First-principles data

compound, symmetry, system, experiment, theory, remark, result
Hf2Mg3, #166, -, -, r2SCAN, -, states at the Fermi level 0.40 per eV per atom
In2Mg3Sr2, #12, -, -, r2SCAN, -, magnetisation 0.015 T; spin polarisation at Fermi level 3 %
Bi14O24W, #1, -, -, r2SCAN, -, mean Bader basin volume (Bi) 20.5 Å³; mean Bader basin volume (W) 12.0 Å³; mean Bader basin volume (O) 15.3 Å³
Ga2ScZn2(100) surface, #139, film thickness 5.9 Å, -, HISS, doubtful: it includes the strain energy of another functional's geometry, surface energy 1.41 J/m²
Nb3Te4, #12, -, -, r2SCAN, -, formation energy -0.50 eV per atom
BiTe, Fm-3m, -, "BiTe (P-3m1): formation enthalpy = -34 kJ/mol (298 K, EMF of concentration cells)", PET-OMAD-S (machine-learned potential), -, formation energy -0.09 eV per atom
Ni3Mn2Ti(PO4)6, P1, -, -, HSE06, -, sizes of the largest moments within atomic spheres (Mn) 3.45 μB; sizes of the largest moments within atomic spheres (Ni) 1.79 μB; sizes of the largest moments within atomic spheres (O) 0.39 μB
ZnTi(BO3)2, P21/c, "N on O's site, site 4e at 0.48 0.54 0.76", -, HSE06, -, transition level above valence band (+1/0) 1.15 eV; transition level below conduction band (+1/0) 3.24 eV; transition level above valence band (0/-1) 1.96 eV; transition level below conduction band (0/-1) 2.43 eV
GaIn2Mg7, #156, -, -, r2SCAN, -, formation energy -0.09 eV per atom
Ba4CaZn5, #123, -, -, r2SCAN, -, states at the Fermi level per eV per atom of its element (Ba 5d) 0.94; states at the Fermi level per eV per atom of its element (Ca 3d) 0.68; states at the Fermi level per eV per atom of its element (Zn 3d) 0.006
m-zirconia, -, Y at the Zr position neighboring Nb at the Zr position, -, HSE06, the host may rearrange around Y_Zr(+1), binding energy (positive if they attract) (Fermi level at the host's own trapped hole's level) 0.01 eV
cubic antiperovskite Ca3OSn, -, uniaxial strain ε = -0.75% along [111], -, HSE12s, doubtful, calculated band gap 0.39 eV
monosodium phosphoramidate (NaPO3NH3), #173, temp. 300 K, -, r2SCAN, -, median speed (heat carriers) 3.1 km/s
Fe3Li4O12Te, #3, -, -, HSE06, -, calculated band gap 1.62 eV
magnesium pyrosulfate (MgS2O7), #2, valence-band holes, -, r²SCAN + spin-orbit coupling, "The holes are so heavy that they may hop rather than move in bands, which the calculation assumes", Seebeck coefficient at 900 K (doping 1e+18 per cm³) 806 μV/K; Seebeck coefficient at 900 K (doping 1e+19 per cm³) 607 μV/K; Seebeck coefficient at 900 K (doping 1e+20 per cm³) 408 μV/K; Seebeck coefficient at 900 K (doping 1e+21 per cm³) 207 μV/K
Nd2WO6, P212121, -, -, r2SCAN, -, rms displacement along one axis at 298 K (Nd) 0.071 Å; rms displacement along one axis at 298 K (W) 0.063 Å; rms displacement along one axis at 298 K (O) 0.089 Å
VCu6Zn5, Cmmm, -, -, r2SCAN, -, resistivity times mean free path along worst axis 23.4 ×10⁻¹⁶ Ω m²
Fr2KMo3F12, R-3m, -, -, r²SCAN+U, -, electron mass (in the ab plane) 0.88 m_e; electron mass (along c) 15 m_e
Ca2CsO5Ta, #71, -, -, CAM-B3LYP, -, calculated band gap 7.98 eV
As4HfNi3PdTi2, #6, -, -, r²SCAN + spin-orbit coupling, "The undoped crystal's own electrons and holes change the coefficient by 10 μV/K or more up to 10²⁰ per cm³ at 300 K, up to 10²¹ at 600 K and up to 10²¹ at 900 K, and the second set's often at heavier doping and lower temperature too. Those values, of which some even have their sign reversed, hang on the overlap, and on giving electrons and holes the same relaxation time. r2SCAN can close a real gap. HSE06 gives these bands no gap", "undoped Seebeck coefficient (best conducting, 300 K) 6 μV/K; undoped Seebeck coefficient (best conducting, 600 K) 39 μV/K; undoped Seebeck coefficient (best conducting, 900 K) 44 μV/K; undoped Seebeck coefficient (second, 300 K) -54 μV/K; undoped Seebeck coefficient (second, 600 K) -70 μV/K; undoped Seebeck coefficient (second, 900 K) -55 μV/K"
ZnAl, R-3m, -, -, r2SCAN, -, resistivity at 300 K (a) 4.5 μΩ cm; resistivity at 300 K (c) 3.8 μΩ cm
Br6Li2RbSb, #148, -, -, MACE-MPA-0 (machine-learned potential), without LO-TO splitting, highest zone-center phonon 270 cm⁻¹
BeP2, C2/c, at 300 K, -, r2SCAN, -, lattice thermal conductivity 86 W/(m K); isotopically pure lattice thermal conductivity 86 W/(m K); lattice thermal conductivity in 100 nm grains 24 W/(m K); lattice thermal diffusivity 45 mm²/s; isochoric heat capacity 1.92 MJ/(m³ K); heat capacity weighted anharmonic linewidth percent of frequency 0.22
CdF4Li, #2, -, -, r²SCAN shifted to the HSE06 gap, -, calculated onset above band gap 0.08 eV; onset of direct absorption at 10 per μm 2.94 eV; direct absorption at 589 nm 0.00 per μm; efficiency of an ideal solar cell 0.5 μm thick by direct absorption 6.0 %
C14H11N3O4, #4, -, -, HSE06, -, calculated least direct gap 3.20 eV; calculated band gap with spin-orbit coupling 3.03 eV
Ag2Cl2HgSe, #36, -, -, r²SCAN+rVV10, -, calculated least direct gap 1.81 eV; calculated band gap with spin-orbit coupling 1.41 eV
Cl4Cs3Fr3H2, #12, -, -, PET-MAD-S 1.6 (machine-learned potential), -, lowest optical phonon at the zone centre (negative if imaginary) 24.04 cm⁻¹
SmMoO4, C2/c, -, -, r²SCAN+U shifted to the HSE06 gap, 4f levels left out, calculated onset above band gap 0.88 eV; onset of direct absorption at 10 per μm 4.08 eV; direct absorption at 589 nm 0.27 per μm; efficiency of an ideal solar cell 0.5 μm thick by direct absorption 9.3 %
film of Co2MnGa (110) (Fm-3m) on NbAs2 (001) (C2/m), -, -, -, r²SCAN+rVV10, -, shortest distance across 2.35 Å; contact potential 0.87 eV
IrNiRu, #40, -, -, r2SCAN, -, quadrupole coupling size (Ru) 21.8 MHz; highest NQR line (Ru) 6.24 MHz
Nb4Ti, #69, -, -, r2SCAN, -, log moment slope with log volume 4.21; hydrostatic bulk modulus 155 GPa
Br2Rb5S4Sb, #38, -, -, r²SCAN+rVV10, -, energy above hull 55 meV/atom; cohesive energy 3.18 eV/atom; density 3.13 g/cm³; formation energy with spin-orbit coupling -1.328 eV/atom